Computed values

| Crystal | Space group | System | Method | Remark | Calculated band-gap energy [eV] | experiment |
|---|---|---|---|---|---|---|
| La2Ir3Pd2B4 | Fmmm | - | DFT (r2SCAN) | - | 0.0 | - |
| Fe2PtCu | Pmmn | - | DFT (r2SCAN) | - | 0.0 | - |
| NaZnPSe4 | I-4 | - | r2SCAN+rVV10 | - | 2.3 | - |
| rhombohedral perovskite LaAlO3 | - | - | hybrid DFT (HSE06) | - | 5.3 | band gap = 5.6 eV (perovskite) |
| YScIrZn | F-43m | - | DFT (r2SCAN) | - | 0.0 | - |
| BaPtCu4 | P-6m2 | - | hybrid DFT (HSE06) | - | 0.0 | - |
| Y2Cu2Ga(100) surface | Immm | slab thickness = 4.1 Å | hybrid DFT (HSE06) | - | 0.0 | - |
| Ga2AtBr | C2/m | - | hybrid DFT (HSE06) | - | 0.9 | - |
| Ni7As2Te | I4/mmm | - | hybrid DFT (HSE06) | - | 0.0 | - |
| TiNiP2 | P4/nmm | - | DFT (r2SCAN) | - | 0.0 | - |
| Sc2SbSe | P4/mmm | - | DFT (r2SCAN) | - | 0.0 | - |
| CaFeTi(PO4)3 | R3c | - | hybrid DFT (HSE06) | - | 4.0 | - |
| C8H10N14O4 | P-1 | +2% (001) biaxial strain, out-of-plane dimension fixed | r2SCAN+D3(BJ) | - | 2.3 | - |
| Rb3PuSb2Te6 | C2/m | - | hybrid DFT (HSE06) | - | 1.9 | - |
| LaPdGe | I41md | - | HSE12s | - | 0.0 | - |
| alpha-PtO2 | P-3m1 | - | hybrid DFT (HSE06) | - | 3.0 | PtO2 (P-3m1): band gap = 1.8 eV (nanostructure, quoted from Jin et al.) |
| LiBaSmS3 | Pnma | - | hybrid DFT (HSE06) | 4f levels left out | 2.7 | - |
| Ca8Cu | Fm-3m | - | TPSS | - | 0.0 | - |
| RbLiO | F-43m | - | DD-PBE0 | - | 4.0 | - |
| BaPbSnO4 | Cmc21 | - | evGW0@r2SCAN | - | 4.1 | - |
| ZrTi3Se12 | Cm | uniaxial strain ∥ [100]: -0.5% | vdW-DF-cx | doubtful: the gap is so narrow that the bands may be crossed or inverted | 0.1 | - |
| Cu3Ag | I4/mmm | constrained to the Cu3In lattice | HSEsol | - | 0.0 | - |
| TbTmAg2O4 | P-3m1 | - | hybrid DFT (HSE06) | 4f levels left out | 3.7 | - |
| BaSbO2Cl | Cmcm | - | GW (G0W0 from r2SCAN) | - | 4.8 | - |
| CmCl3 | P63/m | +1.2% shear strain between [11-20] and [1-100] | r2SCANh | - | 5.3 | - |
| Ra3HgNb2O9 | P-3m1 | - | DFT (r2SCAN) | - | 3.3 | - |
| HgCd5O6 | C2/m | - | hybrid DFT (HSE06) | - | 0.3 | - |
| Na3Ce3PuS8 | R-3m | - | hybrid DFT (HSE06) | - | 1.3 | - |
| C12H14N2NiO8 | P-1 | - | hybrid DFT (HSE06) | - | 3.4 | - |
| Mg2Ag3Ge | P63/mmc | - | DFT (r2SCAN) | - | 0.0 | - |
| Fr6Se2IBr | P-6m2 | (0001) biaxial strain, ε = -1% | DD-r2SCANH | - | 3.4 | - |
| TaVWSi6(010) surface | Fmm2 | slab thickness = 11.9 Å | hybrid DFT (HSE06) | - | 0.0 | - |